Computed values

When Li<sub>2</sub>CrF<sub>6</sub> [P4<sub>2</sub>/mnm, tetragonal] is calculated with LDA+U, the largest spin moment on one atom is 1.931 μB.
We ran DFT-HSE06 on CaReF<sub>6</sub> [R-3m, rhombohedral] and found that its largest spin moment on one atom is 1.788 μB.
When AsCrF<sub>6</sub> [R-3, rhombohedral] is calculated with TM, the largest spin moment on one atom is 2.795 μB.
When Mn2O3 [Ia-3] is calculated with PBEsol+SOC, the largest spin moment on one atom is 3.756 μB and the largest orbital moment on one atom, in size is 0.016 μB. Measurements on Mn2O3 (Pbca) find an ordered moment of 3.3 μB (for Mn, 2 K, neutron powder diffraction).